{"formula": "tetragonal Co1 Fe4 Ge2 Ir1", "sg": "P4̄m2", "xc": "rVV10", "remark": "doubtful: it includes the strain energy of another functional's geometry", "formation energy [eV/atom]": 0.0}
{"formula": "tetragonal gallium antimonate", "sg": "I4₁/a", "xc": "r2SCAN", "density [g/cm³]": 6.81, "energy above competing phases [meV/atom]": 187, "cohesive energy [eV/atom]": 4.40, "experiment": "GaSbO4 (rutile, P42/mnm): density 6.54 g/cm³"}
{"formula": "Ti2NbAlC", "sg": "P4/mmm", "xc": "r2SCAN", "electrons per atom (filled shells, Ti 3d)": 2.8, "band centre from the Fermi level (filled shells, Ti 3d) [eV]": -2.31, "electrons per atom (filled shells, Nb 4d)": 4.3, "band centre from the Fermi level (filled shells, Nb 4d) [eV]": -2.64, "electrons per atom (filled shells, Al 3p)": 2.5, "band centre from the Fermi level (filled shells, Al 3p) [eV]": -2.70}
{"formula": "orthorhombic LuFeO₃", "sg": "Pnma", "case": "structure from r2SCAN with a Hubbard U correction", "xc": "HSE06", "calculated band gap [eV]": 3.7, "experiment": "optical gap 2.06 eV (taking the gap as direct, at an unstated temperature, from a Tauc plot of absorbance, on a powder)"}
{"formula": "Tl2CaCoF6", "sg": "R-3m", "xc": "r²SCAN+U", "hole mass (in the ab plane) [m_e]": 20}
{"formula": "TlPdAuCl6", "sg": "Cm", "xc": "r²SCAN+rVV10", "energy above hull [meV/atom]": 71, "cohesive energy [eV/atom]": 2.75, "density [g/cm³]": 4.71, "formation energy with spin-orbit coupling [eV/atom]": -0.681}
{"formula": "triclinic C₁₃H₁₇NO₃", "sg": "P1̄", "xc": "r²SCAN+rVV10", "electron effective mass [m_e]": 4.30}
{"formula": "monoclinic As1 Bi1 Sb2 Sc4", "sg": "P2/m", "case": "(001) in-plane biaxial strain of -1.2%", "xc": "PBEsol", "density of states within about 0.2 eV of the Fermi level [states/eV per atom]": 0.196, "energy relative to the unstrained cell [meV/atom]": 2.164, "mean in-plane stress, positive in tension [GPa]": -1.246}
{"formula": "rhombohedral Li1 O6 Ti3", "sg": "R3", "case": "neutral point defect Ti_Li, 40 atoms/cell", "xc": "LDA", "density of states within about 0.4 eV of the Fermi level [states/eV per atom]": 0.478, "net spin moment of the cell [μB]": 0.001, "largest spin moment on one atom [μB]": 0.001}
{"formula": "triclinic Ba1 Co1 La1 O6 Ru1", "sg": "P1̄", "xc": "PBEsol+DMFT at 600 K", "magnetic ions' share of the states at the poorer edge of that gap [%]": 36}
{"formula": "Zn2TeSe", "sg": "Cm", "xc": "r²SCAN+rVV10 and r²SCAN", "elastic constant (C11) [GPa]": 108, "elastic constant (C12) [GPa]": 31.4, "elastic constant (C13) [GPa]": 39.1, "elastic constant (C22) [GPa]": 103, "elastic constant (C23) [GPa]": 44.5, "elastic constant (C33) [GPa]": 93.8}
{"formula": "orthorhombic La6 Zn5", "sg": "Immm", "xc": "r2SCAN", "width of hyperbolic range [eV]": 0.00, "mean interband ε2 from 800 to 2500 nm": 36}
{"formula": "cubic Al1 Gd3 O1", "sg": "Pm3̄m", "xc": "r2SCAN", "plasma frequency [eV]": 1.80, "rms Fermi velocity [×10⁵ m/s]": 2.61, "resistivity times mean free path [×10⁻¹⁶ Ω m²]": 44.7}
{"formula": "rhombohedral At1 Se1 Tl3", "sg": "R3̄m", "xc": "r²SCAN+rVV10", "field gradient Vzz (Tl) [×10²¹ V/m²]": -22.5, "field gradient's asymmetry (Tl)": 0.90, "field gradient Vzz (Se) [×10²¹ V/m²]": 5.66, "field gradient's asymmetry (Se)": 0.00, "field gradient Vzz (At) [×10²¹ V/m²]": -29.7, "field gradient's asymmetry (At)": 0.00}
{"formula": "trigonal Ba3 Ga2 Ge4 O14", "sg": "P321", "xc": "r2SCAN", "electron Frohlich coupling": 1.96, "electron polaron binding [meV]": 112, "electron polaron mass [m_e]": 0.55, "hole Frohlich coupling": 7.33, "mean longitudinal polar phonon [meV]": 55}
{"formula": "Ag2Zn8Al", "sg": "C2/m", "xc": "r2SCAN", "states at the Fermi level per eV per atom of its element (Ag 4d)": 0.051, "states at the Fermi level per eV per atom of its element (Zn 3d)": 0.009, "states at the Fermi level per eV per atom of its element (Al 3p)": 0.32}